Computed values

thallium selenide Tl2Se [P-3m1, no. 164] by r2SCAN → bulk modulus B0 17 GPa
Mg-Pd-Cu compound Mg3PdCu [Cmcm, no. 63] by r2SCAN → bulk modulus B0 68 GPa
Co-Zn-In compound Co4ZnIn3 [P4/mmm, no. 123] by HSE06 → bulk modulus B0 157 GPa
Sc4GeC2Sb [P-6m2] by r2SCAN → bulk modulus B0 108 GPa
Sr-Rh-Ga compound Sr3Rh4Ga4 [I-43m, no. 217] by r2SCAN → bulk modulus B0 92 GPa
GaH2(BH4) [C2/c, no. 15] by r²SCAN+rVV10 → bulk modulus B0 10 GPa
Zr-Ti-Co-Cu compound Zr2TiCo3Cu6 [Cmcm, no. 63] by EAM (force field) (remark: doubtful: it relaxed to a cell whose proportions differ from the given one's by over 8%) → bulk modulus B0 125 GPa
lanthanum gallium oxide La4Ga6O15 [Ima2, no. 46] by r2SCAN → bulk modulus B0 130 GPa
Hf-Rh-Cu compound HfRhCu2 [I4/mmm, no. 139] by r2SCAN → bulk modulus B0 180 GPa
L12 ScAl3 [Pm-3m, no. 221] by PBEsol → bulk modulus B0 92 GPa; vs expt.: bulk modulus = 91.5 GPa (L12 ordered cubic, 298 K)
ordered In0.75Ga0.25Bi [P-43m, no. 215] by r²SCAN+rVV10 → bulk modulus B0 23 GPa
La-In compound La7In [Fm-3m, no. 225] by r2SCAN → bulk modulus B0 29 GPa
Mo-Pt compound MoPt4 [R-3m, no. 166] by MACE-MPA-0 (machine-learned potential) → bulk modulus B0 252 GPa
sodium indium selenide NaInSe2 [I-42d, no. 122] by r²SCAN+rVV10 → bulk modulus B0 25 GPa
calcium scandium oxide Ca3Sc4O8 [Cmcm, no. 63] by r2SCAN → bulk modulus B0 149 GPa
cesium tantalum chloride Cs2TaCl6 [Fm-3m, no. 225] by r²SCAN+rVV10 → bulk modulus B0 16 GPa